DFT results

compound & symmetry & case & observed & method & volume per atom [Å³/atom] \\
\hline
rock-salt BaS & Fm-3m & +0.5% biaxial strain in the (001) plane & unstrained BaS (Fm-3m): volume 32.58 Å³/atom (diffraction) & PBEsol & 32.2 \\
Hf$_2$TiSb & I4/mcm, #140 & - & - & r2SCAN & 20.6 \\
rock-salt CaSe & Fm-3m & +1.2% biaxial strain in the (001) plane & - & PBEsol & 25.7 \\
CaZnTl & P-6m2, #187 & - & - & r2SCAN & 24.1 \\
ordered Hg$_{0.5}$Cd$_{0.5}$S & R3m, #160 & - & - & PET-OMAD-S (machine-learned potential) & 25.0 \\
Ho$_3$Ag$_2$F$_{11}$ & Pm, #6 & - & - & r2SCAN & 14.1 \\
LiZn$_3$ & P6$_3$/mmc, #194 & - & - & PBE & 14.5 \\
hexagonal Li3P & P63/mmc & - & volume 14.63 Å³/atom (167 K, diffraction) & PET-OMat-S (machine-learned potential) & 14.6 \\